Calculated properties

With revPBE0, we obtain for half-Heusler GePdTi a V/N of 17 Å^3/atom. Experimentally, GePdTi (P-62m) has a volume of 15.52 Å³/atom (293 K, diffraction). Calculations on A15 IrNb₃ with DFT (LDA) yield a V/N of 16 Å^3/atom. In experiments on it, the volume is 16.92 Å³/atom (diffraction). Calculations on In₂AlGaSe₆ (indium aluminum gallium selenide) in P1 (+2.25% uniaxial strain along [001]) with DFT-HSE06 yield a V/N of 28 Å^3/atom. With DFT-PBEsol, we obtain for ScZrTaO6 in P42nm (at 15 GPa) a V/N of 11 Å^3/atom. Calculations on Y₆Pt₂C (yttrium platinum carbide) in P2₁/c with DFT-HSE06 yield a V/N of 25 Å^3/atom. Calculations on HfMnIrRh in F-43m with DFT (LDA) yield a V/N of 15 Å^3/atom. Calculations on BiGaO₃ (bismuth gallium oxide) in P4mm with DFT-r2SCAN yield a V/N of 13 Å^3/atom. Calculations on D019 GaMn₃ with DFT-HSE06 yield a V/N of 17 Å^3/atom. Calculations on Cu₂GeS₃TeZn in Aem2 with DFT-PBEsol yield a V/N of 20 Å^3/atom. With DFT-r2SCAN, we obtain for BaVS₃ (barium vanadium sulfide) in Cc a V/N of 24 Å^3/atom. When BaVS3 (P63/mmc) is measured, the volume is 21.97 Å³/atom (diffraction). With DFT-r2SCAN, we obtain for NiPdPtCu in I-4m2 a V/N of 13 Å^3/atom. With DFT-HSE06, we obtain for C54 Si₂Ti in Fddd (-2.4% uniaxial strain along [100]) a V/N of 14 Å^3/atom. As measured, unstrained Si2Ti (Fddd) has a volume of 14.14 Å³/atom (diffraction). Calculations on ScPt2In2 in Pmmn with DFT-r2SCAN yield a V/N of 20 Å^3/atom. With DFT-r2SCAN, we obtain for Ba₃Sr₃Ag₂Zn intermetallic in Amm2 a V/N of 40 Å^3/atom. Calculations on a configurationally random alloy of Zr₁.₂₅La₃.₇₅Si₄ in P4₁2₁2 with DFT-r2SCAN yield a V/N of 26 Å^3/atom. With DFT-r2SCAN, we obtain for La2EuZnO5 in I4/mcm a V/N of 15 Å^3/atom.